Pt2BaP3 in P21/c, Se incorporated on the P sublattice, 4e (0.07, 0.12, 0.57), under optimal growth conditions for forming this defect by r2SCAN with HSE06 band edges -> formation energy with Fermi level in mid gap 1.31 eV
SrAg2GaSn in I4mm by DFT (r2SCAN) -> density 6.91 g/cm³, hydrostatic bulk modulus 60.0 GPa
UY3K3Se8 in R-3m by r2SCAN+rVV10 -> field gradient Vzz (K) -1.36 ×10²¹ V/m², field gradient's asymmetry (K) 0.30, quadrupole coupling size (K) 1.98 MHz, highest NQR line (K) 1.00 MHz, field gradient Vzz (Y) 1.35 ×10²¹ V/m², field gradient's asymmetry (Y) 0.19
Au4Al in I4/m by DFT (r2SCAN) -> bulk modulus 132 GPa
GeAsSe in C2/m by r2SCAN+D3(BJ)-ATM -> volume 25.1 Å³/atom; vs measured: GeAsSe (Pnna): volume = 24.94 Å³/atom (diffraction)
AuGd2Ge in Amm2 by DFT (r2SCAN) -> field gradient Vzz (Ge) -5.51 ×10²¹ V/m², field gradient's asymmetry (Ge) 0.26, quadrupole coupling size (Ge) 26.1 MHz, highest NQR line (Ge) 4.33 MHz
amorphous Si0.79Al0.21O0.42N0.98 by r2SCAN+rVV10 (remark: a learned potential made the glass) -> density 2.93 g/cm³
Yb2Cr2C3 in C2/m, (100) surface, ending in C over Cr by DFT (r2SCAN) -> outer atoms move out from slab middle (C) -0.42 Å
In2Y2La in P4/mbm by DFT (r2SCAN) -> elastic constant (C11) 94.5 GPa, elastic constant (C12) 35.3 GPa, elastic constant (C13) 35.0 GPa, elastic constant (C33) 74.2 GPa, elastic constant (C44) 33.2 GPa, elastic constant (C66) 24.5 GPa
IrGaSr2O6 in C2/m by DFT (r2SCAN) (remark: has imaginary modes; may be too low, without LO-TO splitting) -> highest phonon frequency 800 cm-1
Mg2PtPd in Cmmm by r2SCAN+SOC -> volume 15.5 Å³/atom
Hf8Ni3Ag in P4/mmm by DFT (r2SCAN) -> states at Fermi level with spin-orbit coupling 0.65 per eV per atom
CrRh4AgGa2 in P4/mmm by DFT (r2SCAN) -> net magnetic moment 0.00 μB/atom
SrAgGe2O6 in C2/c by DFT (r2SCAN) -> Neel temperature 16 K, mean field temperature 26 K, Curie Weiss temperature -21 K, magnon bandwidth 15 meV, fastest magnon speed 6.0 km/s, slowest magnon speed 4.5 km/s
In2Sn2S5 in C2/m by r2SCAN+rVV10 -> field gradient Vzz (In) -14.5 ×10²¹ V/m², field gradient's asymmetry (In) 0.46, quadrupole coupling size (In) 271 MHz, highest NQR line (In) 44.4 MHz, field gradient Vzz (Sn) -4.73 ×10²¹ V/m², field gradient's asymmetry (Sn) 0.13
cubic CaS(100)/PbFCl-type LaSF(001) interface by r2SCAN+rVV10 -> work of separation 1.17 J/m², shortest distance across 2.69 Å, interface dipole -1.24 eV
MnVLaP2 in I-4m2 by rVV10 (remark: doubtful) -> net magnetic moment 0.25 μB/atom
Ag4TeS5 in I4/m, at 2.5 GPa by CHGNet 0.3.0 (machine-learned potential) -> volume 19.3 Å³/atom
NiPdO2 in Pmmm by r2SCAN+U -> density 7.36 g/cm³, energy above competing phases 180 meV/atom, states at Fermi level 0.23 per eV per atom
ZnV2O6 in Pbcn, Ni on Zn's site by hybrid DFT (HSE06) -> transition level above valence band (+2/+1) 0.20 eV, transition level below conduction band (+2/+1) 3.31 eV, transition level above valence band (+1/0) 0.47 eV, transition level below conduction band (+1/0) 3.03 eV, transition level above valence band (0/-1) 3.24 eV, transition level below conduction band (0/-1) 0.26 eV
SrLa2YSe4 in P2/m by r2SCAN+rVV10 -> formation energy -2.20 eV/atom
chalcopyrite GaAgSe2 in I-42d by DFT (r2SCAN) -> strongest infrared line 237 cm-1, strongest infrared line's intensity 377 km/mol, total infrared intensity 668 km/mol, highest polar longitudinal frequency 263 cm-1
VTi2Se4 in Cm by r2SCAN shifted to the HSE06 gap -> refractive index at 589 nm (at 48° from a) 3.42, refractive index at 589 nm (at 23° from b) 3.82, refractive index at 589 nm (at 19° from c) 4.08
Zn5NiSc6 in Cmmm by DFT (r2SCAN) -> interband ε2 (3 eV) 11, interband ε2 (5 eV) 7.7
RuBi2O5 in P1 by r2SCAN+rVV10 -> density 9.01 g/cm³, energy above competing phases 37 meV/atom, cohesive energy 4.52 eV/atom, states at Fermi level 0.07 per eV per atom
Ag4LiNa3Cl8 in R-3m by r2SCAN with spin–orbit coupling -> valence spin splitting 0.00 meV, valence spin splitting coefficient α 0.00 eV Å, conduction spin splitting 0.00 meV, conduction spin splitting coefficient α 0.00 eV Å
hexagonal InNi3, evaluated at temperature T = 600 K by DFT (r2SCAN) (remark: metallic, and in good metals electrons carry most of the heat; the lattice part leaves out scattering by electrons, so may be too high) -> lattice thermal conductivity 2.5 W/(m K), isotopically pure lattice thermal conductivity 2.6 W/(m K), lattice thermal conductivity in 100 nm grains 2.2 W/(m K), lattice thermal diffusivity 0.79 mm²/s, isochoric heat capacity 3.21 MJ/(m³ K), heat capacity weighted anharmonic linewidth percent of frequency 3.8
CuAu in Pm-3m, (001) in-plane biaxial strain of +2.4% by CHGNet 0.3.0 (machine-learned potential) -> energy relative to the unstrained cell -0.182 meV/atom, mean in-plane stress, positive in tension 0.036 GPa
LaKCs2F6 in P21/c by DFT (r2SCAN) -> volume 22.7 Å³/atom
Sc4Pt3In in R-3m by DFT (PBEsol) -> density of states within about 0.2 eV of the Fermi level 0.672 states/eV per atom, shear modulus (Hill average) 33.99 GPa, Young's modulus (Hill average) 93.64 GPa, elastic constant C11 187.8 GPa, elastic constant C12 110.0 GPa, elastic constant C13 88.48 GPa
HgN2I2 in C2/m by r2SCAN+rVV10 -> formation energy -0.18 eV/atom
K2NaHgF6 in P21/c by hybrid DFT (HSE06) -> sizes of the largest moments within atomic spheres (Hg) 0.36 μB, sizes of the largest moments within atomic spheres (F) 0.17 μB